DFT results

Crystal & Space group & Case & Functional & Remark & Result & lab value \\
\hline
M'-LuTaO4 & #13 & +2% (100) biaxial strain & HSE06 hybrid DFT & - & calculated minimum direct band gap 6.047 eV & - \\
CuNiFe4O8 & #12 & - & r2SCAN+U & - & 1D u_rms(Cu) at 298 K 0.070 Å; 1D u_rms(Ni) at 298 K 0.066 Å; 1D u_rms(Fe) at 298 K 0.066 Å; 1D u_rms(O) at 298 K 0.073 Å & - \\
FeMo3S4 & #2 & - & r2SCAN meta-GGA & - & 1D u_rms(Fe) at 298 K 0.118 Å; 1D u_rms(Mo) at 298 K 0.060 Å; 1D u_rms(S) at 298 K 0.076 Å & - \\
Sc2ZrRu & #44 & - & r2SCAN meta-GGA & - & stiffness matrix element C44 53.8 GPa; stiffness matrix element C55 66.0 GPa; stiffness matrix element C66 44.6 GPa & - \\
Ge3Te2Se & P-3m1 & electrons & HSE06 with spin–orbit coupling & - & thermopower S with 1e+19 carriers/cm³ at 600 K -418 μV/K; thermopower S with 1e+20 carriers/cm³ at 600 K -268 μV/K; thermopower S with 1e+21 carriers/cm³ at 600 K -144 μV/K & - \\
amorphous Sn31Zn30Si24Ga15 oxide & - & - & r2SCAN+rVV10 & a learned potential made the glass & minimum thermal conductivity at 300 K (Cahill-Pohl model) 0.99 W/mK; high-temperature minimum thermal conductivity (Cahill model) 1.1 W/mK; longitudinal wave velocity 5.30 km s⁻¹; transverse sound speed c_T 2.77 km s⁻¹ & - \\
GaAl2N3 & #156 & at a pressure of 4.5 GPa & WC & - & volume 10.8 Å^3/atom & - \\
CsZnMnCl5 & C2/c & - & r2SCAN+U+rVV10 shifted to the HSE06 gap & - & absorption threshold for vertical transitions at α = 1 μm⁻¹ 5.35 eV; calculated absorption onset energy minus bandgap 0.42 eV; absorption threshold for vertical transitions at α = 10 μm⁻¹ 5.65 eV; α_dir(589 nm) 0.00 per μm; theoretical maximum power conversion efficiency of a 0.5 μm thick solar cell from direct absorption 0.0 % & - \\
Mn5Ir & #38 & cell parameters taken from Mn5Ni & r2SCAN meta-GGA & - & ⟨d_NN⟩ 2.401 Å; average distance from the Ir site to its 12 nearest neighbors 2.483 Å & - \\
Zr2Co2Ga & #15 & - & r2SCAN with spin–orbit coupling & - & orbital moment μ_L of Zr for b-axis magnetisation -0.001 μ_B; orbital moment μ_L of Co for b-axis magnetisation 0.046 μ_B & - \\
β-Y2Si2O7 & C2/m & - & HSE06 hybrid DFT & - & calculated smallest valence-to-conduction band separation at the same k-point 6.62 eV; D_calc 4.01 g cm⁻³; signed distance to the hull of all other phases (positive above) -21 meV/atom & density = 4.05 g/cm³ (keiviite, monoclinic, thortveitite group) \\
CsNaFeBr4 & #2 & - & r2SCAN+U+rVV10 & - & ΔE_hull 68 meV/atom; D_calc 3.81 g cm⁻³ & - \\
Cs2RbV3F12 & P-1 & - & r2SCAN+U & - & Curie point 8.3 K; magnetic transition temperature from mean-field theory (MFT) 20 K; T_CW 19 K; width of the magnon spectrum 11 meV; spin wave stiffness parameter D_sw 5.5 meV Å²; exchange constant A 0.04 pJ/m & - \\
MnRh2Pt3 & C2/c & - & r2SCAN meta-GGA & - & density of states at the Fermi level 1.05 per eV per atom & - \\
Ti2NbB4 & Immm & Sn substituting for Nb, 1 in 5 & HSE06 hybrid DFT & - & DOS near E_F (about ±0.4 eV) 0.211 states/eV per atom & - \\
La3Pd5Ge & #74 & - & r2SCAN meta-GGA & - & ε_2^inter(0.5 eV) 66; ε_2^inter(0.75 eV) 49; ε_2^inter(1 eV) 32; ε_2^inter(1.25 eV) 24; ε_2^inter(1.5 eV) 20; ε_2^inter(2 eV) 17 & - \\
Na3Ca2TaO6 & #70 & at a temperature of 600 K & r2SCAN meta-GGA & - & phonon thermal conductivity along the a axis 2.3 W/mK; lattice thermal conductivity along [010] 2.3 W/mK; lattice part of the thermal conductivity along c 2.2 W/mK & - \\
C15 ZrFe2 & - & - & optB88-vdW & - & volume 14.3 Å^3/atom & volume = 14.83 Å³/atom (diffraction) \\
MgBeSn2As4 & #82 & Al-on-Be substitution (AlBe), Δμ at the growth limit of lowest defect ΔH_f & r2SCAN+rVV10 with HSE06 band edges & - & formation energy at the VBM for charge state +1 -0.58 eV; formation energy at the VBM for charge state 0 0.67 eV & - \\
GdPd & Cmcm & - & r2SCAN meta-GGA & - & mean net atomic charge of Gd from Bader analysis 1.48 e; mean net atomic charge of Pd from Bader analysis -1.48 e & - \\
Zn2TeSe & #115 & - & r2SCAN with spin–orbit coupling & - & Seebeck coefficient at zero doping and T = 900 K -440 μV/K & - \\
La2AlSi3 & Imm2 & - & r2SCAN meta-GGA & - & plasma frequency ω_p 3.89 eV; rms band velocity at the Fermi level 6.36 ×10⁵ m/s; interconnect figure of merit ρλ 21.6 ×10⁻¹⁶ Ω m²; lowest Drude plasma frequency 3.39 eV; maximum plasma frequency 4.62 eV; best-axis ρλ 16.0 ×10⁻¹⁶ Ω m² & - \\
NaCaLaBr6 & #143 & - & HSE06 hybrid DFT & - & calculated band gap 5.09 eV & - \\
half-Heusler ZrNiSn & F-43m & temperature: 300, mass of: Zr, mass: 118.7 & Boltzmann equation in r2SCAN, with Zr's mass set to 118.7 & - & average lattice thermal conductivity at 300 K (BTE, r2SCAN) with the atomic mass of one element changed 20.80 W/mK; lattice thermal conductivity along the most conductive direction at 300 K (BTE, r2SCAN, atomic mass of one element changed) 20.80 W/mK; lattice thermal conductivity along the least conductive direction at 300 K (BTE, r2SCAN, one element's atomic mass modified) 20.80 W/mK; lattice thermal conductivity anisotropy κ_max/κ_min at 300 K with one element's mass changed (BTE, r2SCAN) 1.00; κ_lat (avg., isotopically pure, 300 K, r2SCAN-BTE, mass of one element modified) 23.44 W/mK; mean phonon Γ/ω at 300 K (r2SCAN BTE, atomic mass of one species altered) 0.52 % & - \\